Simulation summary

Task: estimate the PET-OMat-S (machine-learned potential) result for Hf5ZrFeSn2 (Amm2).
Answer: bulk modulus 112 GPa

Q: What does r²SCAN give for hexagonal Hf₆FeGa₂ intermetallic (P6̄2m)?
A: The bulk modulus is 119 GPa.

Q: What does optB88-vdW give for cubic Cd₃SbBr₃ (Pm3̄m)?
A: The bulk modulus is 42 GPa.

Task: estimate the r²SCAN result for tetragonal La₂RhIn₈ intermetallic (P4/mmm).
Answer: bulk modulus 65 GPa

Task: estimate the r²SCAN result for orthorhombic Pd₂PtCu intermetallic (Cmmm).
Answer: bulk modulus 203 GPa

Q: What does r²SCAN give for hexagonal Ac(OH)₃ (P6₃/m)?
A: The bulk modulus is 54 GPa.

Task: estimate the r2SCAN+rVV10 result for orthorhombic Be₂SiC₂ (Ibca).
Answer: bulk modulus 203 GPa

Task: estimate the r2SCAN+U result for Fe3NbV2(PO4)6 (R3).
Answer: bulk modulus 138 GPa

Q: What does MACE-MPA-0 (machine-learned potential) give for triclinic Ca₃SiO₄Br₂ (P1̄)?
A: The bulk modulus is 37 GPa.

Q: What does r²SCAN give for orthorhombic dirubidium pentafluoroaluminate (Rb₂AlF₅) (Pnma)?
A: The bulk modulus is 42 GPa.

Q: What does r2SCAN+rVV10 give for pyrochlore yttrium dititanate?
A: The bulk modulus is 208 GPa.
When it is measured, the bulk modulus is 170.7 GPa (single crystal, resonant ultrasound spectroscopy).

Task: estimate the r2SCAN+U result for NiRh2O4 (Imma).
Answer: bulk modulus 192 GPa

Task: estimate the r²SCAN result for NdHO (P4/nmm).
Answer: bulk modulus 113 GPa

Q: What does r²SCAN give for CaSiF6 (R-3)?
A: The bulk modulus is 12 GPa.

Task: estimate the r²SCAN result for orthorhombic Mg₅WIr₆ intermetallic (Immm).
Answer: bulk modulus 179 GPa

Q: What does r²SCAN give for Sr2IrO5 (R3)?
A: The bulk modulus is 89 GPa.